DFT results

Formula, Space group, System, Functional, Remark, Result, experiment
Tl2B2Se7, C2/c, -, r2SCAN+rVV10, -, volume per atom 25.5 Å³/atom, volume 25.43 Å³/atom (diffraction)
IrGe, P63/mmc, -, r2SCAN meta-GGA, -, bare plasma frequency ω_pl 6.88 eV; √⟨v_F²⟩ 9.37 ×10⁵ m/s; interconnect figure of merit ρλ 9.89 ×10⁻¹⁶ Ω m²; plasma frequency along the direction where it is lowest 5.86 eV; maximum Drude plasma frequency 7.34 eV; ρλ product along the best axis 8.90 ×10⁻¹⁶ Ω m², -
PdIn8Sn2, C2/m, -, r2SCAN meta-GGA, -, electron occupation of the 4d subshell per palladium atom 9.3; occupied Pd 4d band center relative to the Fermi level -3.47 eV; electron occupation of the 5s subshell per indium atom 1.3; occupied In 5s band center relative to the Fermi level -4.94 eV; electron occupation of the 5p subshell per indium atom 1.7; occupied In 5p band center relative to the Fermi level -3.53 eV, -
Sr2In2Al2Te5Se3, P1, -, PET-MAD-S 1.6 (machine-learned potential), -, formation energy -1.11 eV per atom, -
Ag3NbSe3Te, R3m, -, PET-OMAD-S (machine-learned potential), -, minimum optical phonon frequency ω_min at the Γ point (imaginary modes negative) 42.21 cm-1, -
Sc3GeN, P4/mbm, -, r2SCAN meta-GGA, -, magnetic moment per atom 0.16 μB/atom, -
CrV3S6, P-1, -, r2SCAN meta-GGA, -, magnetic moment per atom 0.00 μB/atom, -
BaCuGaF6, C2, conduction-band electrons, r2SCAN+SOC, -, thermopower S with 1e+18 carriers/cm³ at 300 K -441 μV K⁻¹; thermopower S with 1e+19 carriers/cm³ at 300 K -247 μV K⁻¹; thermopower S with 1e+20 carriers/cm³ at 300 K -88 μV K⁻¹, -
FeNi2Ga, Fm-3m, spins parallel, mTASK, -, magnetic moment per atom 1.00 μB/atom, FeNi2Ga (orthorhombic martensite): saturation moment per atom 0.792 μB (5 K)
RbAuH3, I4/mmm, -, r2SCAN meta-GGA, -, static relative permittivity 8.2, -
SrSiAs2, I-42d, "(110) facet, 5.0 Å film", PBEsol+D3(BJ), -, surface ionization energy 4.42 eV, -
RhPd2Bi4, C2/m, -, r2SCAN meta-GGA, "metallic, and in good metals electrons carry most of the heat", bulk/shear modulus ratio 2.82; longitudinal elastic wave velocity (v_l) 3.28 km/s; speed of sound (transverse waves) 1.61 km/s; Debye velocity 1.81 km/s; Θ_D 186 K; minimum lattice thermal conductivity κ_min 0.43 W/(m·K), -